compound  symmetry  system  functional  result  experiment
2H-MoS2  P63/mmc  Cl on S's site next to Ta on Mo's site  r2SCAN meta-GGA  lowest energy found relative to the nearest pair (charge 0, 3.98 Å apart) 0.23 eV; lowest energy found relative to the nearest pair (charge 0, 4.61 Å apart) 0.45 eV; lowest energy found relative to the nearest pair (charge 0, 5.08 Å apart) 0.24 eV  -
Rb3AgPu2O9  P-3m1  -  r²SCAN+U  sizes of spin moments (with spin-orbit coupling, Pu) 1.28 μB  -
antiperovskite AlLa3N  Pm-3m, No. 221  -  the RPA on formation and cohesion (on r²SCAN's orbitals)  formation energy by the RPA -0.767 eV per atom  -
Sn19Cu4Ba4  I-43m, No. 217  -  r²SCAN+rVV10  bulk modulus 51 GPa  -
BaPd2Au  R-3m  -  r2SCAN meta-GGA  plasma frequency 2.61 eV; rms Fermi velocity 4.59 ×10⁵ m/s; resistivity times mean free path 35.0 ×10⁻¹⁶ Ω m²; lowest plasma frequency 2.42 eV; highest plasma frequency 2.96 eV; resistivity times mean free path along best axis 28.7 ×10⁻¹⁶ Ω m²  -
PtP2(100) (Pa-3)/Si(100) (Fd-3m) heterointerface  -  -  r²SCAN+rVV10 with HSE06 band edges  valence offset (film less substrate) -0.330 eV; conduction offset (film less substrate) 0.311 eV  -
InCo2Y  Pmma, No. 51  (001) surface, terminated by In over Y  r2SCAN meta-GGA  outer atoms move out from slab middle (In) -0.06 Å  -
Co2TeO3Cl2  P21/m  -  r²SCAN+rVV10  mean spacing of the layers 7.733 Å  -
SnGa5Sr2  Cmcm, No. 63  -  r2SCAN meta-GGA  field gradient Vzz (Sn) -12.1 ×10²¹ V/m²; field gradient's asymmetry (Sn) 0.28  -
Cr2Cs6O7  P21/c, No. 14  -  r²SCAN+U  rms displacement at 298 K (Cs, a) 0.141 Å; rms displacement at 298 K (Cs, b) 0.139 Å; rms displacement at 298 K (Cs, c) 0.149 Å; rms displacement at 298 K (Cr, a) 0.112 Å; rms displacement at 298 K (Cr, b) 0.097 Å; rms displacement at 298 K (Cr, c) 0.112 Å  -
CuMg24Cd6GaS32  P-43m  -  r²SCANh  volume 22.8 Å³ per atom  -
BiTl2KCl6  R3, No. 146  -  HSE06 hybrid DFT  calculated band gap 4.48 eV  -
zinc-blende mercury(II) sulfide  -  Ga atom occupying a Hg lattice site, 1 in 27  r²SCAN+D3(BJ)  substitution energy -1.10 eV  -
Ba3Y2Cu2PtO10  C2/m  (100) surface, ending in YO2 over O, from the bulk band edges  HSE06 hybrid DFT  surface electron affinity 0.99 eV  -
Au3Cu5  Cmmm  +1.2% biaxial strain in the (001) plane  EAM (force field)  volume 13.6 Å³ per atom  -
BaSrAu2Si2  P-6m2  4 + 4 superlattice  DFT (PBEsol)  calculated band gap 0.00 eV  -
CdK4AsP  R3m, No. 160  (10-11) surface  r2SCAN meta-GGA  surface energy 0.21 J/m²  -
Ba2BiSbO6  R-3  -  Meep, on r²SCAN with the gap of HSE06  wire grid's extinction ratio at 193 nm 21.8 dB; wire grid's transmittance at 193 nm 36 %  -
In3Ru  P42/mnm, No. 136  -  Boltzmann equation in the hybrid HSE06  share of the lattice thermal conductivity that is tunnelling between modes at 300 K by the Boltzmann equation in HSE06 4.60 %; ratio of the lattice thermal conductivity in HSE06 at 300 K in the best direction to that in the worst 1.2; lattice thermal conductivity in HSE06 at 300 K in the worst direction 3.77 W/(m K); mean width of the phonons, as a share of their frequency, in HSE06 at 300 K 1.1 %; mean lattice thermal conductivity at 300 K by the Boltzmann equation in HSE06 4.28 W/(m K)  thermal conductivity = 2 W/(m K) (polycrystal, 290 K, steady state)
Al4GaPd3Ca2  P-4m2, No. 115  -  r2SCAN meta-GGA  reflectance (450 nm) 63 %; reflectance (550 nm) 69 %; reflectance (633 nm) 72 %; reflectance (650 nm) 72 %  -
Ga2WHf2  P4/mbm, No. 127  -  r2SCAN meta-GGA  volume 17.4 Å³ per atom  -
BeGaI3  Ama2  -  r²SCAN+rVV10  formation energy -0.45 eV per atom  -
YLiOSe  P4/nmm, No. 129  -  r2SCAN meta-GGA  electron density of states mass 2.8 m_e; effective density of conduction states at 300 K 1.2e+20 per cm³; distance to the next conduction band 0.00 eV; hole mass 0.71 m_e; hole density of states mass 3.6 m_e; effective density of valence states at 300 K 1.7e+20 per cm³  -
Ru3Y2Ge  R-3m, No. 166  -  r2SCAN meta-GGA  shear modulus 42 GPa; Young's modulus 115 GPa  -